PBEsol+U gives MnPS3 (R-3) (remark: without LO-TO splitting) a highest optical phonon frequency at Γ of 558 cm⁻¹. In the lab, MnPS3 (monoclinic layered, C2/m) shows a highest zone-centre phonon of 584 cm⁻¹ (10 K, Raman spectroscopy).
HSE06 predicts that Y2HfN2S2 (I4/mmm) has a calculated energy gap of 1.7 eV.